Calculations on CsGaSe$_2$ [C2/c, monoclinic] (at 1 GPa) with HSE06 yield a theoretical bandgap energy of 3.56 eV.

With HSE06, we obtain for HfZrMo$_2$Si$_2$ [Pmn2$_1$, orthorhombic] a theoretical bandgap energy of 0.00 eV.

With r2SCAN, we obtain for Ag$_4$AuAl [Cmmm, orthorhombic] a theoretical bandgap energy of 0.00 eV.

Calculations on CsCl-type RuAl (-0.75% biaxial strain in the (110) plane) with LDA yield a theoretical bandgap energy of 0.00 eV. Experimentally, unstrained RuAl (Pm-3m) has a band gap of 0 eV (metallic, no gap).

With PBEsol, we obtain for a (010)-oriented surface of Y$_6$Zn$_5$Al [Cmmm, orthorhombic] (7.5 Å film) a theoretical bandgap energy of 0.00 eV.

Calculations on Ce2NpHfN4 [P2/m] with HSE06 yield a theoretical bandgap energy of 0.00 eV.

With HSE06, we obtain for HfZrTa2Ge2 [I4mm] (-0.5% uniaxial strain along [110]) a theoretical bandgap energy of 0.00 eV.

With HSE06, we obtain for Zn$_4$OF$_6$ [P4$_2$/nmc, tetragonal] a theoretical bandgap energy of 5.18 eV.

With HSE06, we obtain for KMnTeO$_6$ [P312, trigonal] a theoretical bandgap energy of 1.20 eV.

Calculations on Ba$_2$AlAu [Amm2, orthorhombic] with HSE06 yield a theoretical bandgap energy of 0.00 eV.

Calculations on LiBa$_2$AgAs$_2$ [P$\bar{6}$m2, hexagonal] with N12 yield a theoretical bandgap energy of 0.37 eV.

With HSE06, we obtain for LiSrBO$_3$ [P2$_1$/c, monoclinic] a theoretical bandgap energy of 6.18 eV. Experimentally, LiSrBO3 (P21/c) has an optical gap of 5.81 eV (powder, Gd-doped phosphor study, sol-gel, diffuse reflectance).

With HSE06, we obtain for PbSn [R$\bar{3}$m, rhombohedral] a theoretical bandgap energy of 0.00 eV.

With HSEsol+SOC, we obtain for HfGa$_2$ [Cmcm, orthorhombic] a theoretical bandgap energy of 0.00 eV.

Calculations on NbWSi [Pnma, orthorhombic] with HSE06 yield a theoretical bandgap energy of 0.00 eV.

Calculations on SrSn3Sb4 [Pnma] with HSE06 yield a theoretical bandgap energy of 0.00 eV.

With mTASK, we obtain for Mn4GaC2As [P-6m2] a theoretical bandgap energy of 0.00 eV.

Calculations on InGeCrF$_6$ [P3, trigonal] (on the lattice of InSnCrF6) with DD-r²SCANH yield a theoretical bandgap energy of 4.18 eV.

Calculations on Ca3PI3 [Pm] (on the lattice of Cd3PI3) with HSE06 yield a theoretical bandgap energy of 1.84 eV.

With HSE06, we obtain for HgHf$_2$S$_4$ [P$\bar{3}$m1, trigonal] a theoretical bandgap energy of 0.43 eV.

With r2SCAN, we obtain for Ta$_5$Mo$_4$ [P$\bar{3}$m1, trigonal] a theoretical bandgap energy of 0.00 eV.

With HSE06, we obtain for C$_{13}$H$_{14}$N$_4$O$_5$ [P$\bar{1}$, triclinic] a theoretical bandgap energy of 2.95 eV.

Calculations on InGa3AsSb3 [R3m] (-1.5% biaxial strain in the (0001) plane) with r2SCAN yield a theoretical bandgap energy of 0.00 eV.

Calculations on MgZnO2 [C2/m] (-1% uniaxial strain along [010]) with LDA yield a theoretical bandgap energy of 2.22 eV. Measurements on MgZnO2 (alloy, P63mc) find a band gap of 4.5 eV (film).

Calculations on Fe$_2$Pd$_7$ [Fmmm, orthorhombic] (no spin) with BEEF-vdW yield a theoretical bandgap energy of 0.00 eV.

With r2SCAN, we obtain for HfTa3Pt8 [Immm] a theoretical bandgap energy of 0.00 eV.

With HSE06, we obtain for Sn3Si6C [Imm2] (at 4 GPa) a theoretical bandgap energy of 0.00 eV.

With B1WC, we obtain for zinc-blende InSb [F-43m] (at 2 GPa) a theoretical bandgap energy of 0.59 eV. In experiments on InSb (sphalerite, F-43m) at ambient pressure, the band gap is 0.17 eV (300 K, direct).

With AM05, we obtain for Na$_2$TlPO$_4$ [I$\bar{4}$2m, tetragonal] a theoretical bandgap energy of 3.56 eV.

Calculations on Y6CO3N2 [C2/m] with HSE06 yield a theoretical bandgap energy of 0.00 eV.

Calculations on Zn$_3$Sb$_4$O$_6$F$_6$ [I$\bar{4}$3m, cubic] with HSE06 yield a theoretical bandgap energy of 4.56 eV.

Calculations on BaPdH6 [R-3m] (on the lattice of SrPdH6) with LDA (VWN) yield a theoretical bandgap energy of 1.73 eV.